DFT results

1. Rb(H2S)(SH) (space group P-1): HSE06 hybrid DFT theoretical least direct gap 4.77 eV, theoretical band gap with spin-orbit coupling 4.73 eV
2. cesium copper iron fluoride Cs₂CuFe₃F₁₂ (space group P1̄, No. 2): HSE06 hybrid DFT theoretical least direct gap 1.23 eV
3. barium silver telluride Ba₃Ag₂Te₄ (space group C2/m, No. 12): r²SCAN+rVV10 theoretical least direct gap 1.87 eV, theoretical band gap with spin-orbit coupling 1.43 eV
4. bixbyite lutetium oxide: HSE06 hybrid DFT theoretical least direct gap 5.36 eV, theoretical band gap with spin-orbit coupling 5.32 eV [measured: band gap = 5.5 eV (optical edge), band gap = 5.8 eV (cubic)]
5. scheelite-type lutetium arsenate: HSE06 hybrid DFT theoretical least direct gap 5.87 eV
6. cesium silver arsenide Cs₃Ag₃As₂ (space group R3̄m, No. 166): r²SCAN+rVV10 theoretical least direct gap 1.77 eV
7. sodium bismuth oxide NaBiO₂ (space group C2/c, No. 15): HSE06 hybrid DFT theoretical least direct gap 1.88 eV, theoretical band gap with spin-orbit coupling 1.94 eV
8. ZnC₂O₄·4H₂O (space group P3₁21, No. 152): r²SCAN+rVV10 theoretical least direct gap 3.72 eV
9. TlCrGe₂Cl₈ (space group P3̄, No. 147): HSE06 hybrid DFT theoretical least direct gap 3.27 eV, theoretical band gap with spin-orbit coupling 3.07 eV
10. cesium rubidium yttrium bromide Cs₂RbYBr₆ (space group Fm3̄m, No. 225): HSE06 hybrid DFT theoretical least direct gap 5.45 eV
11. Rb2B12H12 (space group Fm-3): HSE06 hybrid DFT theoretical least direct gap 6.69 eV, theoretical band gap with spin-orbit coupling 6.67 eV
12. In3Al2F9 (space group R-3c): HSE06 hybrid DFT theoretical least direct gap 4.77 eV, theoretical band gap with spin-orbit coupling 4.63 eV
13. GeSi7 (space group P-43m): HSE06 hybrid DFT theoretical least direct gap 0.95 eV, theoretical band gap with spin-orbit coupling 0.92 eV
14. Tm₅H₄F₁₁ (space group P3̄m1, No. 164): HSE06 hybrid DFT (remark: 4f levels left out) theoretical least direct gap 5.69 eV, theoretical band gap with spin-orbit coupling 5.58 eV
15. iron palladium bromide FePdBr₄ (space group I4̄, No. 82): HSE06 hybrid DFT theoretical least direct gap 2.34 eV
16. C₁₂H₁₇NO₄S (space group P2₁, No. 4): HSE06 hybrid DFT theoretical least direct gap 5.27 eV, theoretical band gap with spin-orbit coupling 5.21 eV
17. Ba2Mg4BiSb3 (space group P-3m1): HSE06 hybrid DFT theoretical least direct gap 1.28 eV
18. KNa2BiBr6 (space group R3): HSE06 hybrid DFT theoretical least direct gap 4.58 eV, theoretical band gap with spin-orbit coupling 3.32 eV, theoretical least direct gap with spin-orbit coupling 3.32 eV
19. BiRuSbO₆ (space group P3̄1c, No. 163): r2SCAN meta-GGA theoretical least direct gap 0.25 eV, theoretical band gap with spin-orbit coupling 0.14 eV
20. SrBi2S4 (space group Cmcm): HSE06 hybrid DFT theoretical least direct gap 1.56 eV, theoretical band gap with spin-orbit coupling 0.73 eV, theoretical least direct gap with spin-orbit coupling 0.73 eV
21. NaCl-type barium sulfide: HSE06 hybrid DFT theoretical least direct gap 3.27 eV [measured: smallest direct gap = 3.94 eV (NaCl structure, 2 K, at X)]
22. Eu₂TeI₂ (space group P3̄m1, No. 164): HSE06 hybrid DFT theoretical least direct gap 2.15 eV
23. CeCrBO₅ (space group C2/c, No. 15): HSE06 hybrid DFT theoretical least direct gap 1.98 eV
24. ScOBr (space group R-3m): HSE06 hybrid DFT theoretical least direct gap 4.90 eV
25. thallium scandium gallium bromide TlScGa₂Br₆ (space group R3, No. 146): HSE06 hybrid DFT theoretical least direct gap 3.12 eV, theoretical band gap with spin-orbit coupling 2.86 eV, theoretical least direct gap with spin-orbit coupling 3.10 eV
26. Sr3Co2O4Cl2 (space group I4/mmm): GW (G0W0 from r²SCAN) theoretical least direct gap 2.12 eV, theoretical band gap with spin-orbit coupling 2.11 eV, quasiparticle weight at valence top 0.65, quasiparticle weight at conduction bottom 0.67
27. Cr3O5 (space group C2/c): HSE06 hybrid DFT theoretical least direct gap 1.41 eV, density 5.02 g/cm³
28. Al₂TeSe₄ (space group I4/m, No. 87): HSE06 hybrid DFT theoretical least direct gap 2.58 eV
29. iron molybdenum selenide FeMo₂Se₄ (space group P1̄, No. 2): HSE06 hybrid DFT theoretical least direct gap 0.98 eV, theoretical band gap with spin-orbit coupling 0.93 eV
30. C20H20Cl2MnN4O2 (space group P-1): HSE06 hybrid DFT theoretical least direct gap 2.76 eV
31. magnesium manganese telluride Mg₃MnTe₄ (space group I4̄2m, No. 121): HSE06 hybrid DFT theoretical least direct gap 3.16 eV, theoretical band gap with spin-orbit coupling 3.00 eV
32. manganese dioxide (MnO₂) (space group R3̄m, No. 166): HSE06 hybrid DFT theoretical least direct gap 3.46 eV [measured: MnO2 (β, P42/mnm): band gap = 0.26 eV]